Calculated properties

Task: estimate the r²SCAN+rVV10 result for Zn2Sb2S5 (space group Cmc21).
Answer: total magnetic moment per atom 0.00 μ_B/atom

Q: What does r²SCAN+rVV10 give for Eu6In2NH (space group Fm-3m)?
A: The total magnetic moment per atom is 0.00 μ_B/atom.

Task: estimate the N12 result for CuMoF6 (space group P-3).
Answer: total magnetic moment per atom 0.29 μ_B/atom

Task: estimate the r2SCAN result for ScGaO2 (space group P-3m1).
Answer: total magnetic moment per atom 0.00 μ_B/atom

Task: estimate the SCAN+rVV10 result for NaDySe2 (space group R-3m).
Answer: total magnetic moment per atom 1.24 μ_B/atom

Task: estimate the r2SCAN result for Ti3FePt12 (space group P4/mmm).
Answer: total magnetic moment per atom 0.00 μ_B/atom

Q: What does r2SCAN give for CuMnS2 (space group P-4m2)?
A: The total magnetic moment per atom is 1.00 μ_B/atom.

Q: What does r²SCAN+rVV10 give for PtCr2Te6 (space group P-31m)?
A: The total magnetic moment per atom is 0.00 μ_B/atom.

Task: estimate the r2SCAN result for PrScPt4 (space group F-43m) (remark: 4f moments left out).
Answer: total magnetic moment per atom 0.00 μ_B/atom

Q: What does r²SCAN+rVV10 give for BaGdCl5 (space group C2/c)?
A: The total magnetic moment per atom is 1.00 μ_B/atom.

Task: estimate the r2SCAN result for HgGe2O5 (space group C2/c).
Answer: total magnetic moment per atom 0.00 μ_B/atom

Q: What does r2SCAN give for KNa2Pb3Mg3In3Se12 (space group Imma)?
A: The total magnetic moment per atom is 0.00 μ_B/atom.

Q: What does r²SCAN+rVV10 give for Pu3Br3Cl4 (space group I-43d)?
A: The total magnetic moment per atom is 1.70 μ_B/atom.

Task: estimate the r2SCAN result for La4InSn3 (space group Pmm2).
Answer: total magnetic moment per atom 0.00 μ_B/atom

Task: estimate the r2SCAN result for Fe3Co3Si2 (space group R3m).
Answer: total magnetic moment per atom 1.38 μ_B/atom
Experiment gives Fe1.5Co1.5Si (alloy, Fm-3m) a saturation moment per atom of 1.405 μB (1.8 K, SQUID magnetometry).

Task: estimate the r2SCAN result for Sc2InN2 (space group P-3m1).
Answer: total magnetic moment per atom 0.00 μ_B/atom

Q: What does r2SCAN give for Eu2ScNbO7 (space group Imma)?
A: The total magnetic moment per atom is 1.09 μ_B/atom.

Task: estimate the r²SCAN+U result for Cd2Mn2O7 (space group P-1).
Answer: total magnetic moment per atom 0.00 μ_B/atom

Q: What does rVV10 give for Mn7SiO12 (space group I41/acd)?
A: The total magnetic moment per atom is 0.00 μ_B/atom.

Q: What does r2SCAN give for Rb2Ag3CrO4 (space group Ibam)?
A: The total magnetic moment per atom is 0.19 μ_B/atom.

Task: estimate the LDA result for ScCo2Sn (space group P4/mmm).
Answer: total magnetic moment per atom 0.18 μ_B/atom
Measurements on ScCo2Sn (Fm-3m) find a saturation moment per atom of 0.255 μB (at 4.2 or 5 K).

Task: estimate the r2SCAN result for Cs4NaSnWO3F9 (space group P3m1).
Answer: total magnetic moment per atom 0.00 μ_B/atom

Task: estimate the r²SCAN+SOC result for Na2FeRuS6 (space group R-3).
Answer: total magnetic moment per atom 0.34 μ_B/atom

Task: estimate the r2SCAN result for Rb2PaTaO6 (space group Imma).
Answer: total magnetic moment per atom 0.00 μ_B/atom

Q: What does r2SCAN give for Fe11Co7Al2 (space group P4/mmm)?
A: The total magnetic moment per atom is 2.03 μ_B/atom.

Task: estimate the r²SCAN+rVV10 result for Be3TeSe2 (space group P31).
Answer: total magnetic moment per atom 0.00 μ_B/atom

Task: estimate the r2SCAN result for UNp2TaN4 (space group P2/m).
Answer: total magnetic moment per atom 0.75 μ_B/atom

Task: estimate the HSE06 result for TlTiO(AsO4) (space group Pna21).
Answer: total magnetic moment per atom 0.00 μ_B/atom

Task: estimate the r2SCAN result for Na3MnNp2N6 (space group C2/m).
Answer: total magnetic moment per atom 0.00 μ_B/atom

Task: estimate the r2SCAN result for BaScO3 (space group Pm-3m).
Answer: total magnetic moment per atom 0.20 μ_B/atom

Q: What does HISS give for LaMn2SiGeC (space group P4mm)?
A: The total magnetic moment per atom is 1.13 μ_B/atom.

Q: What does HSE06 give for NdSF (space group Cmme)?
A: The total magnetic moment per atom is 0.00 μ_B/atom.